First-principles data

| Crystal | Symmetry | System | Functional | Remark | Result | expt. |
|---|---|---|---|---|---|---|
| tetragonal Ba₄Sb₂O | I4mm | - | HSE06 | - | calculated band-gap energy 1.17 eV | - |
| tetragonal Mo₅Si₆ | I4/mmm | - | r2SCAN | - | total solar absorptance of a smooth, flat surface 32 %; −Re(ε)/Im(ε) at a wavelength of 633 nm 0.76; reflectivity R(λ = 633 nm) 66 %; ΔR between polarizations at 633 nm 5 points; intermediate principal plasma energy normalized to the largest 1 | - |
| HAlO2 | Pmn21 | - | PBEsol | - | GH 151.3 GPa; E_VRH 354.1 GPa; isotropic Poisson ratio (VRH) 0.170; aggregate compressional wave velocity VP 10.34 km s⁻¹; vt (polycrystal) 6.518 km s⁻¹ | shear modulus = 145.2 GPa (single crystal, Brillouin scattering), longitudinal speed of sound = 10.04 km/s (single crystal, 295 K, Brillouin scattering), transverse speed of sound = 6.41 km/s (single crystal, 295 K, Brillouin scattering) |
| AlBN2 | R3m | - | GW (G₀W₀@PBE) | - | calculated minimum vertical band gap 5.504 eV | - |
| orthorhombic Y₃TaO₇ | C222₁ | - | r²SCANh | - | calculated band-gap energy 4.98 eV | - |
| BaMgF4 | Cmc21 | - | r²SCAN, of the electrons alone, at long wavelengths | - | birefringence Δn 0.027; refractive index n 1.499 | refractive index = 1.4508 (single crystal, at 532 nm, least principal value, 298 K) |
| trigonal Ga₂InP₃ | P3m1 | - | PBE | - | effective mass of electrons 0.07 m_0 | - |
| hexagonal NbMo₃N₄ | P-6m2 | - | r2SCAN | - | V/N 10.2 Å^3/atom | - |
| orthorhombic CaYCo₂O₆ | Amm2 | - | r2SCAN | - | density 5.73 g/cm^3; atomization energy per atom 5.53 eV per atom; density of states at the Fermi level 0.103 per eV per atom | - |
| In₂GaSb₃Te₉ | - | two-dimensional crystal | PBEsol | doubtful | ionization potential (IP) 4.76 eV | - |
| trigonal Pd₃W₄S₁₄ | P312 | - | optB86b-vdW | - | density 6.10 g/cm^3; energy relative to the most stable decomposition products 56 meV per atom | - |
| GeSbTe2Cl | R3m | - | r²SCAN+rVV10 | - | formation energy from the elements -0.32 eV per atom | - |
| cubic LuRh₂Sn | Fm-3m | - | r2SCAN | - | V/N 17.5 Å^3/atom | - |
| hexagonal ThAuSi | P-6m2 | - | r2SCAN | - | magnetization M 0.00 μ_B/atom | - |
| tetragonal Th₂SbO₃ | I4/mmm | - | r2SCAN | - | formation energy from the elements -3.30 eV per atom | - |
| hcp yttrium | P6₃/mmc | at 2 gigapascals | PBE | - | average DOS within approximately ±0.2 eV of the Fermi level 1.947 states/eV per atom; mean carrier speed at the Fermi energy 2.590 10⁵ m/s; polarization-averaged intraband plasma energy 4.130 eV; in-plane Drude plasma frequency 3.468 eV; unscreened plasma frequency along c 5.207 eV; product of resistivity and electron mean free path, averaged over directions 9.861 10⁻¹⁶ Ω m² | - |